According to PBEsol, rocksalt lead selenide (remark: doubtful) has a mean coefficient of linear thermal expansion at T = 300 K of 19.78 ppm/K and a mode-averaged Grüneisen parameter at T = 300 K of 2.218. In experiments on PbSe (Fm-3m), the linear thermal expansion coefficient is 19.4 10⁻⁶/K (298 K) and the Grüneisen parameter is 2 (powder, 298 K, thermodynamic).
At the r²SCAN+rVV10 level, WSrBa$_{2}$O$_{6}$ [R$\bar{3}$, No. 148] shows a formation energy from the elements of -3.1 eV per atom.
At the r²SCAN level, TaTiS$_{2}$ [P$\bar{6}$m2, No. 187] shows an intrinsic resistivity at 300 K of 18 μΩ·cm.
At the r²SCAN+U level, Li3Fe2O5 [C2] shows a formation energy from the elements of -1.9 eV per atom.
According to r²SCAN+D4, aluminum oxyfluoride [Pmmn, No. 59] (orbitals: Al F O) has a relative O-p weight at the valence band edge of the isolated layer of 98 %, a monolayer CBM Al(s) fraction of 58 %, a relative Al-p weight at the conduction band edge of the isolated layer of 13 %, a monolayer CBM F(s) fraction of 9 %, a relative F-p weight at the conduction band edge of the isolated layer of 2 % and a monolayer CBM O(s) fraction of 9 %.
At the PBEsol+D3 level, Ca2AsBr [R-3m] shows a m$_{h}$* (harmonic average over directions) of 0.538 m0, a shear modulus (VRH average) of 24.94 GPa, a Hill-averaged Young's modulus of 62.04 GPa, an elastic stiffness coefficient c$_{11}$ of 78.43 GPa and an elastic stiffness coefficient c$_{12}$ of 23.29 GPa.
At the r²SCANh level, T-yttrium tantalate shows a theoretical minimum direct band gap of 6.16 eV, a theoretical fundamental gap including spin–orbit effects of 5.87 eV, a crystal density of 7.54 g/cc and a ΔE vs. competing phases of 17 meV per atom. As measured, YTaO4 (C2/c) has an optical gap of 5.0 eV (single crystal, absorption edge from Tauc plots of polarized transmittance). As measured, YTaO4 (P2/c) has an optical gap of 5.1 eV (at an unstated temperature, from absorption and luminescence, on a powder). As measured, YTaO4 (phase not stated) has a density of 7.5 g/cm³ (Nb-activated phosphor).
At the PET-OMat-S (machine-learned potential) level, aluminum sulfide [R$\bar{3}$c, No. 167] shows a lowest Γ-point phonon frequency excluding acoustic modes (imaginary reported as negative) of 162.3 cm^-1.